First-principles data

| formula | space group | case | theory | remark | result | observed |
|---|---|---|---|---|---|---|
| Ba5PN5 | C2/m, monoclinic | - | r²SCAN | - | ρ × λ (worst axis) 618 ×10⁻¹⁶ Ω m²; spin polarization of the current 92 % | - |
| ordered In0.25Al0.75P0.75Sb0.25 | Pmm2, orthorhombic | - | HSE06 | - | calculated band gap 1.52 eV | - |
| Bi3O2S3 | I4/mmm, tetragonal | - | HSE06 with spin–orbit coupling | - | equilibrium electron-hole pair density of the undoped crystal at room temperature 3.3e+16 cm⁻³; equilibrium electron-hole pair density of the undoped crystal at 600 K 2.8e+18 cm⁻³; equilibrium electron-hole pair density of the undoped crystal at 900 K 1.5e+19 cm⁻³ | - |
| AlTaTi2C2 | P6_3/mmc, hexagonal | - | r²SCAN | - | shear elastic modulus 134 GPa; Young's modulus E 322 GPa; Poisson's ratio (μ) 0.20; mass per unit volume 7.01 g/cc; bulk modulus (K) 181 GPa; universal elastic anisotropy (AU) 0.05 | - |
| Fe3Mo2B2 | Cmmm, orthorhombic | - | r²SCAN | - | plasma energy 4.31 eV; rms electron group velocity at EF 4.29 ×10⁵ m/s; ρ0 × λ 12.6 ×10⁻¹⁶ Ω m²; lowest free-carrier plasma energy 3.51 eV; Drude plasma energy (maximum over directions) 4.86 eV; product of bulk resistivity and mean free path (ρ0λ) along the optimal axis 10.5 ×10⁻¹⁶ Ω m² | - |
| ordered Hg0.125Cd0.875Te | F-43m, cubic | - | r2SCAN+rVV10 | - | incompressibility 43 GPa | - |
| SmAg4Cd2 | I4/mmm | - | r²SCAN | 4f moments left out | magnetic moment 0.00 μB/atom | - |
| Bi2AsS2 | C2/m, monoclinic | F dopant on a S site (F_S), site 4i at 0.33 0 0.42, in the growth that favours it most | r2SCAN+rVV10 with HSE06 band edges | further charges may be stable | E_form at the VBM (q = +1) 0.32 eV; E_form at the VBM (q = -1) 1.56 eV | - |
| BiLa3S2 | P-3m1, trigonal | - | HSE06 | - | calculated band gap 0.00 eV | - |
| TiNiSi-type NiMnGe | - | - | r²SCAN | - | on-site magnetic moment m_Mn 3.53 μB; on-site magnetic moment m_Ge -0.11 μB | ordered moment 2.8 μB (for Mn) |
| AgMgSrSi2 | I-4m2, tetragonal | - | SG4 | - | volume per atom 20.4 A^3/atom | - |
| FeCo2Pt6 | Fmmm | - | r²SCAN | - | ρ × λ (worst axis) 14.8 ×10⁻¹⁶ Ω m²; spin polarization of the current 43 % | - |
| alpha-PbO2-type MgH2 | - | - | r2SCAN shifted to the HSE06 gap | - | n (E ∥ a, λ = 589 nm) 1.91; refractive index at 589 nm for light polarized along b 1.93; real part of the refractive index for E ∥ c at 589 nm 1.93 | MgH2 (alpha, rutile type, P42/mnm): refractive index 1.95 (at 589.3 nm, in the basal plane, optical measurement), refractive index 1.96 (at 589.3 nm, along c, optical measurement) |
| SnRb4O4 | P-1, triclinic | at 300 K | r²SCAN | - | third-order anharmonic force in classically sampled thermal configurations as a percent of the harmonic force 23; Γ_4ph as a percentage of Γ_total for heat-carrying phonons 15; wave-like tunneling share of κL in percent 36 | - |
| Mg5La | P6/mmm, hexagonal | - | r²SCAN | - | average La Bader charge 1.09 e | - |
| 1T-TiS2 | P-3m1 | F on S's site | HSE06 | - | (0/+) CTL above the VBM 0.62 eV; (0/+) CTL below the CBM 0.00 eV | - |
| C4H3N3 | Pc, monoclinic | +4.5% uniaxial strain along [001] | r2SCAN+D3(BJ)-ATM | - | volume per atom 10.7 A^3/atom | unstrained C4H3N3 (Pc): volume 10.74 Å³/atom (158 K, diffraction) |
| SiP2O7 | P6_3/m, hexagonal | - | r²SCAN | - | volume per atom 11.6 A^3/atom | SiP2O7 (P21/c): volume 11.01 Å³/atom (diffraction) |
| Sn4Rh | Ccce, orthorhombic | (110) surface, 11.1 Å film | HSE06 | - | calculated band gap 0.00 eV | - |
| In4Au2Pd | R-3m, rhombohedral | - | GGA-PBEsol | - | volume per atom 21.9 A^3/atom | - |
| MoZnNaF6 | P-31c, trigonal | - | r2SCAN+U | - | formation energy -2.78 eV atom⁻¹ | - |
| SrIr4In2Ge4 | I-42m | - | r²SCAN | - | shear elastic modulus 84.3 GPa; Young's modulus E 212 GPa; Poisson's ratio (μ) 0.26; mass per unit volume 10.8 g/cc; bulk modulus (K) 145 GPa; universal elastic anisotropy (AU) 0.23 | - |
| AuCuSr2P2 | P-6m2, hexagonal | - | r²SCAN | - | Sr 4d projected DOS at the Fermi level (states/eV per Sr atom) 0.18; Cu 3d projected DOS at the Fermi level (states/eV per Cu atom) 0.005; Au 5d projected DOS at the Fermi level (states/eV per Au atom) 0.028; P 3p projected DOS at the Fermi level (states/eV per P atom) 0.050 | - |
| PaOS | P4/nmm, tetragonal | - | r²SCAN | - | separation of the two highest valence bands in the VBM spin channel 0.01 eV | - |
| Ga6NP4As | P3m1, trigonal | - | LC-ωPBE | - | calculated band gap 4.71 eV | - |
| BaTeS2O8 | C2/m, monoclinic | - | r²SCAN | - | shortest S–O bond length 1.45 Å; shortest Te–O bond length 2.24 Å; shortest Ba–O bond length 2.70 Å | - |
| Ni2AgTeO6 | P1, triclinic | at 300 K | r2SCAN+U | - | phononic part of the thermal conductivity for heat flow along the crystallographic a axis 6.3 W m-1 K-1; lattice thermal conductivity along the b axis 5.5 W m-1 K-1; c-axis lattice thermal conductivity 5.8 W m-1 K-1 | - |
| AmY2F8 | C2/m, monoclinic | - | r²SCAN | - | volume per atom 13.4 A^3/atom | - |
| In4ZnP4S | R3m, rhombohedral | - | r2SCAN+rVV10 | - | shear elastic modulus 32.7 GPa; Young's modulus E 84.9 GPa; Poisson's ratio (μ) 0.30; mass per unit volume 4.63 g/cc; bulk modulus (K) 70.4 GPa; universal elastic anisotropy (AU) 0.71 | - |
| Rh5Y2As2 | P4/mmm, tetragonal | - | r²SCAN | - | principal component of the electric field gradient at the arsenic site 13.2 ×10²¹ V/m²; arsenic electric field gradient (EFG) asymmetry parameter 0.00; magnitude of e²qQ/h at the As site 99.6 MHz; highest As NQR frequency 49.8 MHz | - |
| Mo2ScYC3 | Cm, monoclinic | - | r²SCAN | metallic, and in good metals electrons carry most of the heat | Pugh ratio (K/G) 1.90; longitudinal elastic wave velocity (vl) 6.87 km s⁻¹; shear-wave speed cs 3.82 km s⁻¹; mean sound velocity vm 4.25 km s⁻¹; Debye temperature θD 525 K; κph,min 1.4 W m-1 K-1 | - |
| Ce5Si3 | I4/mcm, tetragonal | neutral missing Si atom (v_Si) (9-fold site), 32-atom cell | GGA-PBEsol | - | displacement d_max of the most displaced host atom 0.153 Å | - |